Compound  Space group  Case  lab value  Method  Result
LiAl  Fd-3m  on the lattice of LiZn  -  PET-OMAD-S (machine-learned potential)  bulk elastic modulus 76 GPa
cubic rhenium trioxide  -  biaxially strained by -3% in the (111) plane  unstrained ReO3 (Pm-3m): volume 13.02 Å³/atom (diffraction)  DFT (r2SCAN)  volume 12.8 A^3/atom
fresnoite-type barium titanium germanate  P4bm  -  -  DFT (r2SCAN)  E_f -2.70 eV per atom
MoKrI3  P63/mmc  -  -  HSE06+D3  E_f -0.27 eV per atom